| compound | space group | case | theory | remark | result | experiment |
|---|---|---|---|---|---|---|
| InSb (110) (F$\bar{4}$3m)/AgInO$_{2}$ (01$\bar{1}$2) (R$\bar{3}$m), coincidence cell 2 | - | - | r2SCAN+rVV10 with HSE06 band edges | - | valence band offset ΔE$_{v}$ (positive if lower in the substrate) 1.65 eV; conduction band offset ΔE$_{c}$ (positive if lower in the substrate) 0.120 eV | - |
| Cs2Mn(SO4)2·6H2O | P21/c | - | r2SCAN+U | - | calculated direct gap E$_{g}$^dir 4.34 eV | - |
| Ga$_{3}$O$_{3}$N | Pm, No. 6 | - | r²SCAN | - | electron effective mass m$_{n}$* (density of states) 0.26 m0; effective DOS N$_{c}$ (T = 300 K) 3.4e+18 cm^-3; CB1–CB2 separation 2.53 eV; hole effective mass 5.6 m0; m$_{h}$* (DOS) 7.5 m0; N$_{V}$ (300 K) 5.2e+20 cm^-3 | - |
| BaSrGeSe$_{4}$ | P2$_{1}$/m, No. 11 | substitutional As impurity at the Se site (site 2 of 3), 1-in-16 replacement | HSE06 | - | a 7.117 Å; unit-cell parameter b 7.095 Å; c lattice constant 8.871 Å; average nearest-neighbor distance at the doped site 2.391 Å; per-atom volume change ΔV/V$_{0}$ 0.056 % | - |
| TiPd$_{6}$Au | P4/mmm, No. 123 | - | r²SCAN | - | V$_{zz}$ at the Ti nucleus -1.80 ×10²¹ V/m²; EFG asymmetry parameter η at the Ti site 0.00; magnitude of the Ti quadrupole coupling constant 10.8 MHz; highest zero-field quadrupole resonance frequency of the Ti nuclei 2.31 MHz | - |
| Nb$_{4}$Rh$_{5}$Bi$_{5}$ | I$\bar{4}$, No. 82 | - | r²SCAN | - | m$_{e}$* 0.67 m0 | - |
| Zr$_{6}$C$_{5}$ | C2/m, No. 12 | - | r²SCAN | - | CIELAB lightness 72; a* value -1; CIELAB b* (+ yellow, − blue) 1; colour coordinate C* (CIELAB) 1 | - |
| Li3Y3ZrSe8 | R-3m | - | r²SCAN | - | energy above the convex hull 4 meV per atom; cohesive energy 4.75 eV atom⁻¹; calculated density 4.61 g cm⁻³ | - |
| SrWMnP$_{2}$ | I$\bar{4}$m2, No. 119 | - | r²SCAN | - | V$_{zz}$ at the Mn nucleus 6.03 ×10²¹ V/m²; EFG asymmetry parameter η at the Mn site 0.00; magnitude of the Mn quadrupole coupling constant 48.1 MHz; highest zero-field quadrupole resonance frequency of the Mn nuclei 14.4 MHz; V$_{zz}$ at the P nucleus 1.54 ×10²¹ V/m²; EFG asymmetry parameter η at the P site 0.32 | - |
| YAu$_{3}$As$_{2}$ | C2/m, No. 12 | - | WC | - | calculated bandgap energy 0.00 eV | - |
| Mg$_{2}$CdO$_{2}$(SO$_{4}$) | P$\bar{1}$, No. 2 | - | r²SCAN | - | energy above the convex hull 44 meV per atom; cohesive energy 4.52 eV atom⁻¹; calculated density 4.02 g cm⁻³ | - |
| NiZnGa$_{4}$ | P4/mcc, No. 124 | - | r²SCAN | - | Ga 4p orbital occupancy per atom 2.1; gallium 4p band centre (filled states only, Fermi level at zero) -4.17 eV | - |
| CoSnCl$_{5}$F | P1, No. 1 | - | HSE06 | - | calculated bandgap energy 3.15 eV | - |
| B$_{2}$CO | I$\bar{4}$2d, No. 122 | P = 2.5 GPa | GGA-PBEsol | without LO-TO splitting | top zone-centre optical mode 1219 1/cm | - |
| Ca$_{3}$Ga$_{2}$P$_{4}$ | C2/c, No. 15 | Ca on the Ga site, Δμ at the growth limit of lowest defect ΔH$_{f}$ | r2SCAN with HSE06 band edges | - | defect formation energy ΔH$_{D}$,q (q = +1, E$_{F}$ = E$_{V}$) 2.75 eV; defect formation energy ΔH$_{D}$,q (q = 0, E$_{F}$ = E$_{V}$) 1.99 eV; defect formation energy ΔH$_{D}$,q (q = -1, E$_{F}$ = E$_{V}$) 2.01 eV | - |
| BiCuS$_{2}$ | Pnma, No. 62 | Cu-site vacancy, Δμ at the growth limit of lowest defect ΔH$_{f}$ | r2SCAN+rVV10 with HSE06 band edges | - | defect formation energy ΔH$_{D}$,q (q = 0, E$_{F}$ = E$_{V}$) 1.21 eV; defect formation energy ΔH$_{D}$,q (q = -1, E$_{F}$ = E$_{V}$) 1.26 eV | - |
| ZrTiO$_{4}$ | P2$_{1}$2$_{1}$2, No. 18 | - | r²SCAN | - | 11 component of the elastic stiffness tensor in Voigt notation 310 GPa; 12 component of the elastic stiffness tensor in Voigt notation 178 GPa; 13 component of the elastic stiffness tensor in Voigt notation 181 GPa; 22 component of the elastic stiffness tensor in Voigt notation 338 GPa; 23 component of the elastic stiffness tensor in Voigt notation 124 GPa; 33 component of the elastic stiffness tensor in Voigt notation 286 GPa | - |
| TlAlF$_{4}$ | P4/mmm, No. 123 | - | r²SCAN | - | K/G 2.15; longitudinal sound velocity 4.29 km/s; shear wave velocity 2.30 km/s; average sound velocity 2.57 km/s; θ$_{Debye}$ 317 K; minimum lattice contribution to the thermal conductivity 0.85 W/m·K | - |
| CuInS$_{2}$ (110) (I$\bar{4}$2d)/BaTiO$_{3}$ (010) (Amm2) | - | - | r2SCAN+rVV10 with HSE06 band edges | - | valence band offset ΔE$_{v}$ (positive if lower in the substrate) 2.37 eV; conduction band offset ΔE$_{c}$ (positive if lower in the substrate) 0.04 eV | - |
| C$_{14}$H$_{18}$N$_{2}$O$_{5}$Zn | C2/c, No. 15 | - | r2SCAN+rVV10 | - | K$_{0}$ 34 GPa | - |
| Y3RuAl3Si2 | P-62m | - | r²SCAN | - | volume per atom 19.4 Å^3/atom | - |
| Y$_{4}$Bi$_{2}$AsS | P2/m, No. 10 | - | r2SCAN+rVV10 | - | V$_{zz}$ at the As nucleus -2.15 ×10²¹ V/m²; EFG asymmetry parameter η at the As site 0.81; magnitude of the As quadrupole coupling constant 16.2 MHz; highest zero-field quadrupole resonance frequency of the As nuclei 8.93 MHz; V$_{zz}$ at the S nucleus -1.40 ×10²¹ V/m²; EFG asymmetry parameter η at the S site 0.78 | - |
| alpha-ZrP (Zr(HPO$_{4}$)$_{2}$·H$_{2}$O) | - | - | r2SCAN+rVV10 | - | electron m* (∥ a) 5.3 m0; electron m* (∥ b) 9.2 m0 | - |
| BN | F-43m | - | optB88-vdW | - | formation enthalpy -1.35 eV atom⁻¹ | formation enthalpy = -266.9 kJ/mol (powder, 298.15 K, fluorine bomb calorimetry) |
| Na$_{2}$NbF$_{6}$ | P4$_{2}$/mnm, No. 136 | - | HSE06 | - | calculated direct gap E$_{g}$^dir 2.43 eV | - |
| MgMn(SeO4)2 | I-4m2 | - | r2SCAN+U | - | V$_{zz}$ at the Mg nucleus -0.01 ×10²¹ V/m²; EFG asymmetry parameter η at the Mg site 0.01; magnitude of the Mg quadrupole coupling constant 0.049 MHz; highest zero-field quadrupole resonance frequency of the Mg nuclei 0.015 MHz; V$_{zz}$ at the Mn nucleus 0.34 ×10²¹ V/m²; EFG asymmetry parameter η at the Mn site 0.02 | - |
| Ba$_{2}$ZrPtO$_{6}$ | Fm$\bar{3}$m, No. 225 | - | r²SCAN | - | lowest q = 0 optical phonon frequency ν$_{opt}$ (minus sign if imaginary) 118.3 1/cm; orientation-averaged phonon thermal conductivity at 300 K 9.043 W/m·K; isotopically pure lattice thermal conductivity κ$_{pure}$ at 300 K, averaged over x, y and z 9.115 W/m·K | - |
| K3Te6UY2 | C2/m, no. 12 | - | r2SCAN+rVV10 | - | calculated direct gap E$_{g}$^dir 0.46 eV; calculated band gap including spin-orbit coupling 0.24 eV | - |
| InSbTe$_{2}$ | R3m, No. 160 | - | r2SCAN+rVV10 | - | CIELAB lightness 85; a* value 2; CIELAB b* (+ yellow, − blue) -1; colour coordinate C* (CIELAB) 2 | - |
| TaFe$_{9}$Al$_{2}$ | P4/mmm, No. 123 | - | r2SCAN with spin–orbit coupling | - | spin-only saturation magnetization μ₀M_s 1.54 T | - |
| C$_{16}$H$_{16}$N$_{2}$O$_{2}$S | P$\bar{1}$, No. 2 | - | r2SCAN+rVV10 | - | electron effective mass m$_{n}$* (density of states) 5.1 m0; effective DOS N$_{c}$ (T = 300 K) 2.9e+20 cm^-3; CB1–CB2 separation 0.14 eV; hole effective mass 5.8 m0; m$_{h}$* (DOS) 6.6 m0; N$_{V}$ (300 K) 4.2e+20 cm^-3 | - |
| Sc$_{3}$SiN$_{2}$ | P6$_{3}$/mmc, No. 194 | - | r²SCAN | - | interband imaginary permittivity ε″ at 3 eV 6.9; interband imaginary permittivity ε″ at 5 eV 7.1 | - |